Crystal & Symmetry & Case & Theory & Result & expt. \\
\hline
Na2ZnCl4 (sodium tetrachlorozincate) & I-42m, #121 & - & r2SCAN+rVV10 & energy of formation -1.8 eV per atom & - \\
SrGaGeH & P3m1 & +1.5% biaxial strain in the (0001) plane, other dimensions held & PET-OMAD-S+D3(BJ) (machine-learned potential) & energy relative to the unstrained cell 4.131 meV/atom; mean in-plane stress, positive in tension 2.411 GPa & - \\
Cs2TlBr3 & C2/m, #12 & - & PBE & energy of formation -1.5 eV per atom & - \\
cubic potassium manganese trifluoride & - & - & r2SCAN+U & energy of formation -3.0 eV per atom & - \\
rock-salt barium monoxide & Fm-3m, #225 & - & HSE06@PBE & theoretical band gap 3.3 eV & band gap 4.0 eV (rocksalt) \\
InSbO4 (indium antimonate) & P2/c, #13 & - & HSE06 & volume 12 Å³ per atom & - \\
Li2SeCl6 & P312, #149 & - & r2SCAN+rVV10 & density 2.67 g/cm³; energy above competing phases 53 meV/atom; cohesive energy 2.72 eV/atom & - \\
Mg4CdO5 & C2/m & - & r2SCAN & density 4.75 g/cm³; energy above competing phases 58 meV/atom; cohesive energy 4.78 eV/atom & - \\
B2 MgPd & - & - & PBEsol & lattice constant a 3.141 Å; density 7.005 g/cm³; mean distance to the nearest neighbour 2.720 Å & a = 3.17 Å (B2) \\
hcp Zn & P63/mmc & +4.5% biaxial strain in the (11-20) plane & PBEsol & lattice constant a 2.672 Å; density 7.076 g/cm³; mean distance to the nearest neighbour 2.556 Å; shortest distance from Zn to its first shell of neighbours 2.556 Å & unstrained Zn (hcp, P63/mmc): a = 2.665, c = 4.947 Å (298 K), density 7.1 g/cm³ (298 K) \\
CaGa2 & R-3m, #166 & - & AM05 & volume 24 Å³ per atom & - \\
SrPdSi3 & I4mm, #107 & - & r2SCAN & resistivity at 300 K 23 μΩ cm & - \\
3C-SiC & F-43m & at 15 GPa & AM05 & volume 10 Å³ per atom & SiC (F-43m) at ambient pressure: volume 10.35 Å³/atom (diffraction) \\
MnPb8O & C2/m, #12 & - & r2SCAN & largest atomic moment 3.84 μB; magnetisation 0.00 T; size of the spin polarisation at Fermi level 0.0 %; lead of parallel spins over the best other order -118 meV per magnetic atom & - \\
layered LiRhO2 & - & (0001) plane strained biaxially by -3% & PBE & theoretical band gap 1.3 eV & - \\
Gd4Fe9Co5 & R-3m, #166 & - & r2SCAN & largest atomic moment 7.51 μB; magnetisation 0.00 T; size of the spin polarisation at Fermi level 43 %; lead of parallel spins over the best other order -122 meV per magnetic atom & - \\